We ran r²SCAN on Y3CuSiS7 [P63] and found that its energy above hull is 0.0 meV/atom, its cohesive energy is 5.24 eV/atom and its density is 4.01 g/cm³. Experimentally, Y3CuSiS7 (P63) has a density of 4.069 g/cm³ (hexagonal, X-ray density).

When monoclinic Tl2Te3 [Cc, monoclinic] is calculated with r2SCAN+rVV10, the energy above hull is 43 meV/atom, the cohesive energy is 2.62 eV/atom, the density is 7.53 g/cm³ and the formation energy with spin-orbit coupling is -0.132 eV/atom. In the lab, it shows a density of 7.988 g/cm³ (monoclinic, X-ray density, X-ray diffraction). In the lab, Tl2Te3 (C2/c) shows a formation enthalpy of -90.2 kJ/mol, or -0.187 eV per atom (at 298 K, by electromotive force measurements).

When monoclinic LiCaInN2 [P21/c, monoclinic] is calculated with r²SCAN, the energy above hull is 1 meV/atom, the cohesive energy is 3.74 eV/atom and the density is 4.68 g/cm³.

We ran r²SCAN on UO3 [P212121] and found that its energy above hull is 22 meV/atom, its cohesive energy is 6.71 eV/atom, its density is 8.80 g/cm³ and its formation energy with spin-orbit coupling is -3.258 eV/atom. When it is measured, the density is 8.85 g/cm³ (η, X-ray). When UO3 (orthorhombic) is measured, the formation enthalpy is -1223.8 kJ/mol (298 K).

When orthorhombic LaAc2P3 [Immm, orthorhombic] is calculated with r2SCAN+rVV10, the energy above hull is 10 meV/atom, the cohesive energy is 5.52 eV/atom, the density is 6.33 g/cm³ and the formation energy with spin-orbit coupling is -1.760 eV/atom.

We ran r2SCAN+U on MgTi2O4 [P1] and found that its energy above hull is 57 meV/atom and its density is 3.93 g/cm³. As measured, MgTi2O4 (spinel, Fd-3m) has a density of 4.05 g/cm³ (pycnometry).

When tetragonal Y2WO6 [P42/mnm, tetragonal] is calculated with r²SCAN, the energy above hull is 95 meV/atom, the cohesive energy is 6.92 eV/atom, the density is 6.24 g/cm³ and the formation energy with spin-orbit coupling is -3.220 eV/atom. Experiment gives Y2WO6 (P2/c) a formation enthalpy of -2929 kJ/mol. Experiment gives Y2WO6 (P21/m) a density of 6630 kg/m³.

We ran r2SCAN+U on monoclinic V3(PO4)2 [P21/c, monoclinic] and found that its energy above hull is 81 meV/atom and its density is 3.40 g/cm³.

When tetragonal AgBiPdF6 [P42nm, tetragonal] is calculated with r²SCAN, the energy above hull is 78 meV/atom, the cohesive energy is 3.44 eV/atom, the density is 6.00 g/cm³ and the formation energy with spin-orbit coupling is -1.757 eV/atom.

We ran r2SCAN+rVV10 on tetragonal Ag2HgSiTe4 [I-42m, tetragonal] and found that its energy above hull is 15 meV/atom, its cohesive energy is 2.84 eV/atom, its density is 6.40 g/cm³ and its formation energy with spin-orbit coupling is -0.094 eV/atom.

When Na3Sr3GaAs4 [P63mc] is calculated with r2SCAN+rVV10, the energy above hull is 0.0 meV/atom, the cohesive energy is 3.24 eV/atom and the density is 3.91 g/cm³.

When triclinic C13H11Cl2N [P-1, triclinic] is calculated with r2SCAN+rVV10, the energy above hull is 199 meV/atom, the cohesive energy is 5.02 eV/atom and the density is 1.57 g/cm³.

When Ti13O22 [P-1] is calculated with r2SCAN+U, the energy above hull is 38 meV/atom and the density is 3.89 g/cm³.

When orthorhombic ZrO2 [Pnma, orthorhombic] is calculated with r²SCAN, the energy above hull is 105 meV/atom, the cohesive energy is 7.43 eV/atom and the density is 5.06 g/cm³. Measurements on ZrO2 (phase not stated) find a cohesive energy of 7.573 eV per atom (heats of formation) and a density of 5.9 g/cm³ (ceramic, given as specific gravity).

When monoclinic Ba(O2)F [Cm, monoclinic] is calculated with r²SCAN, the energy above hull is 95 meV/atom, the cohesive energy is 4.41 eV/atom and the density is 4.66 g/cm³.

We ran r2SCAN+rVV10 on tetragonal Rb2SrYbAs2 [P-4m2, tetragonal] and found that its energy above hull is 53 meV/atom, its cohesive energy is 2.96 eV/atom, its density is 4.43 g/cm³ and its formation energy with spin-orbit coupling is -0.953 eV/atom.

When hexagonal Ca2Mg2CuP3 [P63/mmc, hexagonal] is calculated with r²SCAN, the energy above hull is 15 meV/atom, the cohesive energy is 3.78 eV/atom and the density is 2.93 g/cm³.

When monoclinic Na3NiCr2S6 [C2/m, monoclinic] is calculated with r²SCAN, the energy above hull is 28 meV/atom, the cohesive energy is 3.79 eV/atom and the density is 3.35 g/cm³.

When monoclinic RbTlSn2Br6 [C2/c, monoclinic] is calculated with r2SCAN+rVV10, the energy above hull is 52 meV/atom, the cohesive energy is 2.97 eV/atom, the density is 4.60 g/cm³ and the formation energy with spin-orbit coupling is -1.044 eV/atom.

We ran r2SCAN+U+rVV10 on trigonal Rb3MoCl6 [P-31c, trigonal] and found that its energy above hull is 25 meV/atom and its density is 2.67 g/cm³.

When RbAgOsBr6 [C2] is calculated with r2SCAN+rVV10, the energy above hull is 84 meV/atom, the cohesive energy is 3.00 eV/atom, the density is 4.75 g/cm³ and the formation energy with spin-orbit coupling is -0.623 eV/atom.

When CsCaNpBr6 [P-31c] is calculated with r2SCAN+U, the energy above hull is 25 meV/atom and the density is 3.74 g/cm³.

We ran r2SCAN+rVV10 on AgGaP2Se6 [Pbca] and found that its energy above hull is 0.0 meV/atom, its cohesive energy is 3.23 eV/atom and its density is 4.62 g/cm³. In experiments on AgGaP2Se6 (β, trigonal), the density is 5.05 g/cm³ (calculated from lattice parameters, X-ray density).

When rhombohedral CuHPO4 [R-3, rhombohedral] is calculated with r2SCAN+U, the energy above hull is 0.0 meV/atom and the density is 3.21 g/cm³.

We ran r2SCAN+rVV10 on monoclinic K2AgPuCl8 [P2/m, monoclinic] and found that its energy above hull is 85 meV/atom, its cohesive energy is 3.37 eV/atom, its density is 3.30 g/cm³ and its formation energy with spin-orbit coupling is -1.759 eV/atom.

When orthorhombic K3CmO3 [Imma, orthorhombic] is calculated with r²SCAN, the energy above hull is 27 meV/atom, the cohesive energy is 4.18 eV/atom, the density is 4.69 g/cm³, the net moment is 0.00 μB per formula unit and the formation energy with spin-orbit coupling is -2.054 eV/atom.

When monoclinic K3ErY2O6 [C2/m, monoclinic] is calculated with r²SCAN (remark: 4f levels left out), the energy above hull is 1 meV/atom and the density is 4.87 g/cm³.

When Cs2RbHg2F7 [I4/mmm] is calculated with r²SCAN, the energy above hull is 7 meV/atom, the cohesive energy is 3.08 eV/atom, the density is 5.94 g/cm³ and the formation energy with spin-orbit coupling is -2.301 eV/atom.

When monoclinic K2Sc2ZrSe6 [C2/m, monoclinic] is calculated with r2SCAN+rVV10, the energy above hull is 0.0 meV/atom, the cohesive energy is 4.77 eV/atom and the density is 4.02 g/cm³.

When monoclinic BiF5 [C2/c, monoclinic] is calculated with r2SCAN+rVV10, the energy above hull is 7 meV/atom, the cohesive energy is 3.14 eV/atom, the density is 5.92 g/cm³ and the formation energy with spin-orbit coupling is -1.888 eV/atom. Experiment gives BiF5 (I4/m) a density of 5.55 g/cm³ (298 K).

We ran r²SCAN on orthorhombic La4Pt2Bi [Cmcm, orthorhombic] and found that its energy above hull is 33 meV/atom, its cohesive energy is 5.30 eV/atom, its density is 8.50 g/cm³ and its formation energy with spin-orbit coupling is -1.079 eV/atom.

When triclinic K2AgSbCl8 [P-1, triclinic] is calculated with r2SCAN+rVV10, the energy above hull is 33 meV/atom, the cohesive energy is 2.88 eV/atom, the density is 2.98 g/cm³ and the formation energy with spin-orbit coupling is -1.349 eV/atom.